[r2SCAN+rVV10] Ba3Po2Se in P-3m1: electron effective mass for density of states calculations = 0.98 m₀, 300 K effective density of conduction-band states N_C = 2.4e+19 per cm³, energy separation to the next conduction band = 1.20 eV, hole effective mass m_h* = 0.67 m₀, density of states effective mass of holes = 1.1 m₀, effective density of states for holes at room temperature = 3e+19 per cm³
[DFT-r2SCAN] Y2Pt2BiSb in Pm: DOS at the Fermi level (SOC included) = 0.003 per eV per atom
[PBEsol+D3(BJ)] rhombohedral GaS in R3m: formation energy = -0.74 eV atom⁻¹; vs observed: GaS (P63/mmc): formation enthalpy = -209.2 kJ/mol (298 K)
[DFT-r2SCAN] reznitskyite (CaMgVO4F): formation energy = -3.21 eV atom⁻¹
[DFT-r2SCAN] monoclinic Ca5P8 in C2/m, (1 0 -1)-oriented surface, P termination above P and Ca5P4: onset of empty surface states below the bulk CB edge = 0.34 eV, direction-averaged surface stress (tensile positive) = 0.6 N/m
[r2SCAN with HSE06 band edges] YVO4 in I41/amd, interstitial Y (remark: further charges may be stable): number of unpaired spins in charge state +3 = 0.00, number of unpaired spins in charge state +2 = 1
[DFT-r2SCAN] orthorhombic Sr3Cu4Sb4 in Immm: interband ε_2 averaged over 800–2500 nm = 6.5
[DFT-PBEsol] monoclinic MgWO4, +1.6% biaxial strain parallel to (001), zero out-of-plane strain: lowest optical phonon frequency at Γ (imaginary shown as negative) = 89.75 cm-1, average electronic part of the relative permittivity = 4.354, zero-frequency electronic refractive index (directional average) = 2.087; vs observed: unstrained MgWO4 (P2/c): refractive index = 2.2027 (at 633 nm, greatest principal value, prism coupler)
[DFT-HSE06] orthorhombic CoPtGeSi in Pmc21: calculated energy gap = 0.00 eV
[r2SCAN+rVV10] monoclinic Sn6Sb2AsTe3 in C2/m: NN Sn–As separation = 2.90 angstrom, NN Sn–Sb separation = 3.03 angstrom, NN Sn–Te separation = 3.10 angstrom
[DFT-r2SCAN] tetragonal HfZrAg2Ge4 in P4mm: density of states at the Fermi level = 0.37 per eV per atom
[r2SCAN+U] triclinic V2O3F2 in P-1: hole effective mass along a direction 3° from [110] = 2.6 m₀, hole effective mass along a direction 28° from [1−11] = 8.4 m₀, hole effective mass along a direction 9° from [011] = 20 m₀
[r2SCAN+rVV10] orthorhombic C8H7IO4 in Fdd2: electric field gradient (EFG) V_zz at iodine nuclei = 118 ×10²¹ V/m², EFG asymmetry parameter η at the I site = 0.09, abs(C_Q) for I = 1967 MHz, highest I NQR frequency = 589 MHz
[r2SCAN+rVV10] tetragonal ordered AlSb0.5As0.5 in I-42d: number of 3p electrons per aluminum atom in filled states = 1.8, number of 5s electrons per antimony atom in filled states = 1.4, antimony 5s band centre (filled states only, valence band top at zero) = -9.21 eV, number of 5p electrons per antimony atom in filled states = 3.7, antimony 5p band centre (filled states only, valence band top at zero) = -2.29 eV, number of 4s electrons per arsenic atom in filled states = 1.4
[DFT-r2SCAN] tetragonal Sc2MoCr in P4mm: Curie-Weiss temperature θ_CW = 476 K, magnon bandwidth = 316 meV
[r2SCAN+rVV10] C3H5CdNO2S in P212121: number of 2p electrons per carbon atom in filled states = 2.4, carbon 2p band centre (filled states only, valence band top at zero) = -5.76 eV, number of 2p electrons per oxygen atom in filled states = 4.8, oxygen 2p band centre (filled states only, valence band top at zero) = -3.81 eV, number of 3p electrons per sulfur atom in filled states = 4.7, sulfur 3p band centre (filled states only, valence band top at zero) = -1.88 eV
[SevenNet-0 (machine-learned potential)] tetragonal YZrBi in P4/nmm: lowest optical phonon frequency at Γ (imaginary shown as negative) = 49.18 cm-1
[DFT-r2SCAN] rhombohedral Lu3Mg2CrS8 in R-3m: splitting between the top valence band and the next same-spin band = 0.00 eV
[DFT-r2SCAN] monoclinic Ca2GaSn2 in C2/m: ρλ product along the least favorable axis = 40.1 ×10⁻¹⁶ Ω m²
[DFT (LDA)] orthorhombic ordered BaSe0.25Te0.75 in Pmmm, (001) biaxial strain, ε = -0.8%: calculated E_g (direct) = 1.278 eV
[DFT-r2SCAN] tetragonal Ba2Zn4InSn3 in P-4m2: volume per atom = 25.4 A^3/atom
[DFT-r2SCAN] orthorhombic Sc2BiTe in Pbcm: calculated density = 6.62 g/cm^3, energy relative to competing phases = -17 meV atom⁻¹, cohesion energy = 4.26 eV atom⁻¹, DOS at E_F = 0.50 per eV per atom
[HSE06 with r2SCAN's spin-orbit shift] YOBr on MoTe2: calculated E_g(bottom layer) = 1.37 eV, calculated E_g(top layer) = 5.89 eV
[r2SCAN+U] monoclinic UMo5O16: average Bader charge of U = 2.94 e, average Bader charge of Mo = 2.76 e, average Bader charge of O = -1.05 e